{"formula": "ScFe4Sb12", "sg": "Im-3", "xc": "r²SCAN", "mean net atomic charge of Sc from Bader analysis [e]": 1.51, "mean net atomic charge of Fe from Bader analysis [e]": -0.02, "mean net atomic charge of Sb from Bader analysis [e]": -0.12}
{"formula": "PrKSiSe4", "sg": "#4", "case": "at a temperature of 300 K", "xc": "r2SCAN+rVV10", "κ_L along a [W/(m K)]": 0.84, "b-axis lattice thermal conductivity [W/(m K)]": 0.83, "lattice part of the thermal conductivity along c [W/(m K)]": 0.47}
{"formula": "B1 LiCl", "xc": "HSE", "E_f [eV atom⁻¹]": -1.9, "lab value": "formation enthalpy -409 kJ/mol (298 K, thermochemical tables)"}
{"formula": "W8Al", "sg": "#139", "xc": "r²SCAN", "calculated density [g/cm3]": 17.47, "mean nearest-neighbor separation [Å]": 2.707, "cell parameter a [Å]": 9.502, "cell parameter along the c axis [Å]": 3.154, "average distance from the Al site to its 8 nearest neighbors [Å]": 2.768}
{"formula": "Ag2ScNaCl6", "sg": "#146", "case": "(0001) biaxial strain, ε = +1.5%", "xc": "GGA-PBEsol", "cell volume per atom [Å³ per atom]": 23}
{"formula": "Ti6CuCo5", "sg": "#65", "xc": "BLYP", "net magnetic moment μ [μB per atom]": 0.2}
{"formula": "MgH4S2I2", "sg": "#35", "xc": "r2SCAN+rVV10", "magnitude of e²qQ/h at the H site [MHz]": 0.137, "highest pure quadrupole resonance frequency of hydrogen [MHz]": 0.107, "electric field gradient V_zz at S [×10²¹ V/m²]": -19.1, "electric field gradient asymmetry η at the sulfur nucleus": 0.68, "magnitude of e²qQ/h at the S site [MHz]": 32.1, "highest pure quadrupole resonance frequency of sulfur [MHz]": 17.2}
{"formula": "melt-quenched amorphous Zr0.51Al0.37La0.12O1.755", "xc": "r2SCAN+rVV10", "remark": "a learned potential made the glass; this method failed its lab check; its conductivities tend to be low", "Allen–Feldman (AF) thermal conductivity at room temperature [W/(m K)]": 0.980, "thermal diffusivity a (T = 300 K) [mm²/s]": 0.408}
{"formula": "Tl3VSe4", "sg": "I-43m", "xc": "r2SCAN+rVV10", "electric field gradient V_zz at Tl [×10²¹ V/m²]": -12.8, "electric field gradient asymmetry η at the thallium nucleus": 0.00, "electric field gradient V_zz at V [×10²¹ V/m²]": 0.00, "electric field gradient V_zz at Se [×10²¹ V/m²]": -4.84, "electric field gradient asymmetry η at the selenium nucleus": 0.00}
{"formula": "ZrTeS", "sg": "#160", "xc": "r2SCAN+rVV10", "ε_1 at 633 nm": 1.3, "imaginary relative permittivity (2nk) at 633 nm": 9.5}
{"formula": "Fe2MnF8", "sg": "#121", "xc": "r2SCAN+U", "largest local spin moment inside an integration sphere [Bohr magnetons]": 4.18}
{"formula": "Al2IrSr", "sg": "#166", "case": "193Ir Mössbauer resonance", "xc": "r²SCAN", "isomer shift (IS) at the Ir site relative to Ir metal [mm/s]": 0.73}
{"formula": "NiHfSr2O6", "sg": "#123", "case": "(110) biaxial strain, ε = -1.5%", "xc": "PBEsol+DMFT", "largest paramagnetic-state d-shell local moment at long times [Bohr magnetons]": 0.200, "largest unscreened (instantaneous) d-shell local moment [Bohr magnetons]": 1.231, "m*/m_band": 1.159}
{"formula": "La6SbAs2Te3", "sg": "#12", "xc": "r2SCAN+rVV10", "elastic stiffness constant C44 [GPa]": 67.0, "elastic stiffness constant C55 [GPa]": 28.5, "elastic stiffness constant C66 [GPa]": 23.7, "elastic stiffness constant C15 [GPa]": 20.3, "elastic stiffness constant C25 [GPa]": -11.0, "elastic stiffness constant C35 [GPa]": -8.3}
{"formula": "Fm-3m ThN(100) on P4/nmm SnO(001)", "xc": "r2SCAN+rVV10 with HSE06 band edges", "remark": "this method failed a lab check: a barrier's change between two metals on one substrate", "E_c − E_F at the interface [eV]": -0.34, "E_F − E_v at the interface [eV]": 0.58}
{"formula": "MnZnO2", "sg": "#156", "xc": "r2SCAN+U", "max. atomic moment [Bohr magnetons]": 3.98, "saturation magnetisation μ_0M_s [T]": 0.00, "energy gain of the FM state over the most stable alternative spin configuration [meV per magnetic atom]": -111}
{"formula": "Sr2BN2Cl", "sg": "#62", "xc": "r²SCAN", "hole effective mass along the a axis [m₀]": 1.3, "b-axis hole mass m_h,b [m₀]": 6.5, "hole mass parallel to the c-axis [m₀]": 8.8}
{"formula": "ScCuNd2S5", "sg": "#36", "xc": "r²SCAN", "m_e* along a [m₀]": 1.1, "electron effective mass along the c axis [m₀]": 1.1, "m_e*[010] [m₀]": 5.7}
{"formula": "ZrCa2Se4", "sg": "#55", "case": "at a temperature of 300 K", "xc": "r2SCAN+rVV10", "v_median of heat carriers along the axis of smallest κ [km/s]": 1.5, "median lifetime of the phonons responsible for heat conduction along the hardest heat-flow direction [ps]": 4.2}
{"formula": "ZnCd2O3", "sg": "#44", "case": "(110) surface plane, half a layer of Cd termination above O", "xc": "r²SCAN", "average surface energy [J m⁻²]": 1.18, "mean tensile surface stress averaged over in-plane directions [N/m]": 0.3}
{"formula": "BeO2", "sg": "Pa-3", "case": "+2% biaxial strain in the (001) plane", "xc": "AM05", "calculated band gap [eV]": 3.9}
{"formula": "BeHg3S4", "sg": "P-43m", "xc": "PET-MAD-S 1.6 (machine-learned potential)", "speed of sound (longitudinal, polycrystalline) [km/s]": 3.737, "v_t (polycrystal) [km/s]": 1.848, "Debye temperature (elastic) [K]": 218.6}
{"formula": "zinc-blende CdS", "sg": "F-43m", "case": "+1.5% shear strain between [110] and [001]", "xc": "GW (G0W0@r2SCAN)", "calculated band gap [eV]": 2.2, "lab value": "unstrained CdS (zincblende, F-43m): band gap 2.53 eV (0 K, direct)"}
{"formula": "Pt(111)/La2BiO2(101)", "xc": "r2SCAN+rVV10", "ideal work of separation [J m⁻²]": 2.21, "closest atomic contact across the interface [Å]": 2.60, "Φ(Pt) − Φ(La2BiO2) [eV]": 2.63}